Computed values

Task: estimate the HSE06 result for La<sub>3</sub>Zn<sub>3</sub>Si<sub>2</sub>Ge (R32).
Answer: density of states within about 0.4 eV of the Fermi energy 0.504 states/eV per atom, isotropic shear modulus μ (Hill approximation) 62.09 GPa, aggregate Young's modulus Y (VRH) 147.1 GPa, highest Γ-point phonon frequency of the simulation cell 327.7 cm^-1, energy of mixing ΔE<sub>mix</sub> (reference states: LaZnSi and LaZnGe, both in space group P-6m2) -0.448 meV per atom and ν<sub>H</sub> 0.185

Q: What does r2SCAN give for L12 CrPt<sub>3</sub> (Pm-3m)?
A: The density of states within about 0.4 eV of the Fermi energy is 1.127 states/eV per atom, the spin polarisation in the vicinity of the Fermi level is 48.92 % and the largest atomic spin magnetic moment is 3.184 Bohr magnetons.
In experiments on it, the ordered moment is 2.88 μB (for Cr, polarized neutron diffraction).

Task: estimate the HSE06 result for the neutral point defect Mn<sub>Rh</sub> (next to 6 Ga and 2 Mn) in MnRh<sub>3</sub>Ga<sub>2</sub> (P-3m1) (36-atom supercell).
Answer: density of states within about 0.4 eV of the Fermi energy 0.168 states/eV per atom, spin polarisation in the vicinity of the Fermi level 3.78 %, total magnetization of the cell 32.14 Bohr magnetons and largest atomic spin magnetic moment 4.217 Bohr magnetons

Q: What does rVV10 give for the point defect Cl<sub>S</sub> (site 2 of 4) in NbWV<sub>2</sub>S<sub>8</sub> (Imm2) (1-in-16 replacement)?
A: The density of states within about 0.4 eV of the Fermi energy is 0.523 states/eV per atom, the spin polarisation in the vicinity of the Fermi level is -11.62 %, the total magnetization of the cell is 2.322 Bohr magnetons and the largest atomic spin magnetic moment is 0.626 Bohr magnetons.

Q: What does LDA give for Y<sub>3</sub>As<sub>2</sub>Bi (P-3m1) (P-3m1-type order, 33% pairs of dissimilar atoms)?
A: The density of states within about 0.4 eV of the Fermi energy is 0.213 states/eV per atom.

Q: What does HSEsol give for YAlHfN2 (C2/m)?
A: The density of states within about 0.4 eV of the Fermi energy is 0.332 states/eV per atom.

Task: estimate the PBEsol result for ordered Hf<sub>0.5</sub>Ti<sub>0.5</sub>ZrO (P1) (at 3 GPa).
Answer: density of states within about 0.4 eV of the Fermi energy 0.400 states/eV per atom

Q: What does r²SCAN+SOC give for Sc6CrTe2 (P-62m)?
A: The density of states within about 0.4 eV of the Fermi energy is 0.727 states/eV per atom.

Task: estimate the TM result for CuBi<sub>4</sub>Te<sub>7</sub> (P-3m1).
Answer: density of states within about 0.4 eV of the Fermi energy 0.436 states/eV per atom

Task: estimate the LAK result for Pb substituting for Pd in MoSi2-type Ti2Pd (I4/mmm) (1 in 9).
Answer: density of states within about 0.4 eV of the Fermi energy 0.708 states/eV per atom

Q: What does HSE06 give for Gd substituting for Nb in L12 NbRu3 (Pm-3m) (1 in 8)?
A: The density of states within about 0.4 eV of the Fermi energy is 0.863 states/eV per atom, the spin polarisation in the vicinity of the Fermi level is 0.80 %, the total magnetization of the cell is 6.846 Bohr magnetons and the largest atomic spin magnetic moment is 7.061 Bohr magnetons.

Q: What does LDA give for the neutral point defect V<sub>Pt</sub> (3-fold site) in platinum sesquisulfide (R-3m) (40-atom supercell)?
A: The density of states within about 0.4 eV of the Fermi energy is 0.261 states/eV per atom.

Q: What does PBEsol+SOC give for TiZn (P4/mmm)?
A: The density of states within about 0.4 eV of the Fermi energy is 1.031 states/eV per atom, the largest atomic spin magnetic moment is 0.177 Bohr magnetons and the largest single-atom μ<sub>orb</sub> (magnitude) is 0.003 Bohr magnetons.

Task: estimate the BEEF-vdW result for Cu2C3S3 (P-1).
Answer: density of states within about 0.4 eV of the Fermi energy 0.226 states/eV per atom

Task: estimate the TM result for BaY<sub>2</sub>Se<sub>3</sub> (P-3m1) (P3m1-type order, 17% pairs of dissimilar atoms).
Answer: density of states within about 0.4 eV of the Fermi energy 0.408 states/eV per atom

Task: estimate the HSE06+D3(BJ) result for PtPdTe3Se (Cm).
Answer: density of states within about 0.4 eV of the Fermi energy 0.350 states/eV per atom

Q: What does PBEsol give for the neutral point defect Bi<sub>Pd</sub> in PtPd<sub>3</sub>Bi<sub>8</sub> (R-3) (24-atom supercell)?
A: The density of states within about 0.4 eV of the Fermi energy is 0.471 states/eV per atom.

Q: What does r2SCAN give for Mg<sub>14</sub>NiSn (Amm2)?
A: The density of states within about 0.4 eV of the Fermi energy is 0.373 states/eV per atom.

Task: estimate the rVV10 result for Pt4S2Se3Te3 (Cm).
Answer: density of states within about 0.4 eV of the Fermi energy 0.368 states/eV per atom

Q: What does AM05 give for Pd3RuSi8 (Pm-3m) (remark: doubtful)?
A: The density of states within about 0.4 eV of the Fermi energy is 0.227 states/eV per atom.

Task: estimate the PBEsol result for Hf<sub>3</sub>Al<sub>2</sub>B<sub>4</sub> (R32).
Answer: density of states within about 0.4 eV of the Fermi energy 0.134 states/eV per atom, isotropic shear modulus μ (Hill approximation) 131.2 GPa, aggregate Young's modulus Y (VRH) 317.5 GPa, highest Γ-point phonon frequency of the simulation cell 759.7 cm^-1, ν<sub>H</sub> 0.210 and speed of sound (longitudinal, polycrystalline) 6.116 km/s

Q: What does PBEsol give for the point defect Mo<sub>Mn</sub> in MnGa<sub>2</sub> (P4/mmm) (doped with 25% molybdenum)?
A: The density of states within about 0.4 eV of the Fermi energy is 0.428 states/eV per atom, the spin polarisation in the vicinity of the Fermi level is -13.42 %, the total magnetization of the cell is 3.447 Bohr magnetons and the largest atomic spin magnetic moment is 1.957 Bohr magnetons.

Task: estimate the PBEsol result for Mg9CdIn2 (P-3m1).
Answer: density of states within about 0.4 eV of the Fermi energy 0.414 states/eV per atom

Task: estimate the r²SCAN+SOC result for LuScB<sub>4</sub> (Pmmm).
Answer: density of states within about 0.4 eV of the Fermi energy 0.267 states/eV per atom and energy of mixing ΔE<sub>mix</sub> (reference states: ScB<sub>2</sub> and LuB<sub>2</sub>, both in space group P6/mmm) 7.518 meV per atom